| formula | unit cell volume, lab-measured |
|---|---|
| USi3 (cubic, Pm-3m, Z = 1, X-ray diffraction) | 65.45 Å³, or 16.36 Å³ per atom |
| GdMnGe (Pnma, 12 atoms per cell, diffraction) | 244.1 Å³, or 20.35 Å³ per atom |
| Eu3InO (Pm-3m, Z = 1, single crystal, single-crystal X-ray diffraction) | 134.8 Å³, or 26.97 Å³ per atom |
| MgCO3 (calcite type, R-3c, hexagonal axes, Z = 6, single crystal, 300 K, hexagonal setting, single-crystal X-ray diffraction) | 279.3 Å³, or 9.31 Å³ per atom |
| LiCa2Si3 (Pnnm, 24 atoms per cell, diffraction) | 518.1 Å³, or 21.59 Å³ per atom |
| Nb3Te4 (P63/m, 14 atoms per cell) | 359.6 Å³, or 25.69 Å³ per atom |
| Mg41Nd5 (βe, tetragonal, I4/m, 92 atoms per cell) | 2247 Å³, or 24.43 Å³ per atom |
| C11H5BrF2 (P-1, 38 atoms per cell, 150 K, diffraction) | 439.9 Å³, or 11.58 Å³ per atom |
| ErCo2In (Pmma, 8 atoms per cell, single crystal, single-crystal X-ray diffraction) | 142.6 Å³, or 17.82 Å³ per atom |
| Fe2GeO4 (Fd-3m, Z = 8, 295 K, synchrotron X-ray powder diffraction) | 595.6 Å³, or 10.64 Å³ per atom |
| CaCu2Si2 (ThCr2Si2 type, I4/mmm, Z = 2) | 163.2 Å³, or 16.32 Å³ per atom |
| C16H6AuCuF10N2 (P1, Z = 1, 173 K, diffraction) | 441.2 Å³, or 12.25 Å³ per atom |
| In2Mo15Se19 (In2Mo15Se19 type, R-3c, hexagonal axes, 216 atoms per cell) | 4723 Å³, or 21.86 Å³ per atom |
| CuGaS2 (chalcopyrite, I-42d, Z = 4, single crystal, X-ray diffraction) | 300.2 Å³, or 18.76 Å³ per atom |
| H9C4N (Pbca, Z = 8, 207 K, diffraction) | 940.5 Å³, or 8.40 Å³ per atom |
| Sm (αSm type (rhombohedral), R-3m, hexagonal axes, 9 atoms per cell, 297 K) | 298.9 Å³, or 33.21 Å³ per atom |
| HgH4C6S2N4 (C2/c, 68 atoms per cell, 100 K, diffraction) | 938.2 Å³, or 13.80 Å³ per atom |
| Cu3PS4 (Pmn21, Z = 2, diffraction) | 280.4 Å³, or 17.52 Å³ per atom |
| Dy2Ni7Sn3 (Cmce, Z = 8, 298 K, diffraction) | 1532 Å³, or 15.96 Å³ per atom |
| Sr2NbCrO6 (Fm-3m, Z = 4) | 491.2 Å³, or 12.28 Å³ per atom |
| Mg4Pd7As6 (Im-3m, Z = 2, powder X-ray diffraction) | 563 Å³, or 16.56 Å³ per atom |
| Ta (beta-Ta, tetragonal sigma-phase type, P-421m, 30 atoms per cell, single crystal, 293 K, single-crystal XRD) | 553.3 Å³, or 18.44 Å³ per atom |
| Zr2SN2 (P-3m1, 5 atoms per cell, diffraction) | 72.17 Å³, or 14.43 Å³ per atom |
| MnSe (rock salt, Fm-3m, Z = 4) | 162.7 Å³, or 20.34 Å³ per atom |